Calculated properties

At the DFT-r2SCAN level, Ba2BiVN4 [P4mm] (at 8 GPa) shows a lattice parameter a of 4.002 Å, a c-axis lattice parameter of 8.337 Å, a mass density of 7.344 g/cm3, a nearest-neighbor distance averaged over all atoms of 2.169 Å, a minimum first-shell coordination distance d_min of Bi of 2.243 Å and a longest Bi bond length in the first coordination shell of 2.343 Å.
According to r2SCAN+rVV10, monoclinic Sb2Te2O7 [C2/m] has an energy above the hull (EAH) of 124 meV per atom, an energy of cohesion of 3.97 eV/atom, a mass density of 5.79 g/cm3 and a SOC-corrected formation energy of -1.175 eV/atom.
According to a hybrid's calculation of manganese's light (HSE06 ΔSCF on r2SCAN+U's structure, scaled to measurement), orthorhombic ordered Ba0.5Ca0.5Ga2O4 [Imm2] has a Mn²⁺ photoluminescence (PL) energy of 1.77 eV.
According to r2SCAN+rVV10, InAl3Te4 [P63mc] has a shear modulus G of 15.3 GPa, a Young's modulus of elasticity of 38.0 GPa, a Poisson coefficient of 0.24, a mass density of 4.54 g/cm3, an incompressibility K of 21.8 GPa and an A^U of 1.9.
At the DFT-r2SCAN level, CaZnGe2N4 [I-4] (at 600 K) shows a wavenumber below which vibrational modes carry 50% of the heat current of 68 1/cm and a wavenumber below which vibrational modes carry 90% of the heat current of 200 1/cm.
At the r2SCAN+rVV10 level, the 121Sb Mössbauer spectrum of tetragonal YZrSb [I4/mmm] shows a δIS (Sb, rel. to InSb) of 2.13 mm/s, a Sb Mössbauer quadrupole coupling constant e²qQ of -1.00 mm/s, an EFG tensor eigenvalue Vzz for Sb of 2.29 ×10²¹ V/m² and a Sb quadrupolar asymmetry parameter ηQ of 0.00.
At the DFT-r2SCAN level, TiMn4Pt15 [P4/mmm] shows a titanium site moment of -0.04 μB.
According to DFT-r2SCAN, orthorhombic Sc6IrAg5 [Immm] has an avg. Bader charge (Sc) of 1.56 e, an avg. Bader charge (Ir) of -2.50 e and an avg. Bader charge (Ag) of -1.37 e.
According to DFT-r2SCAN, tetragonal Pd6SnSb [P4/mmm] has an avg. Bader charge (Pd) of -0.25 e, an avg. Bader charge (Sn) of 0.86 e and an avg. Bader charge (Sb) of 0.63 e.
According to DFT-r2SCAN, orthorhombic MnCo5 [Cmmm] has a ρλ along the worst axis of 12.5 ×10⁻¹⁶ Ω m² and a spin polarisation of the current of 54 %.
According to DFT-r2SCAN, monoclinic Sr3NiAu [C2/m] has an EFG tensor eigenvalue Vzz for Ni of -2.72 ×10²¹ V/m², a Ni quadrupolar asymmetry parameter ηQ of 0.25, a modulus of the nickel nuclear quadrupole coupling e²Qq/h of 10.7 MHz and a highest NQR transition frequency for Ni of 5.39 MHz.
According to DFT-PBEsol, rhombohedral ordered In0.4Ga0.6As0.4Sb0.6 [R3m] has a bulk modulus K of 52 GPa.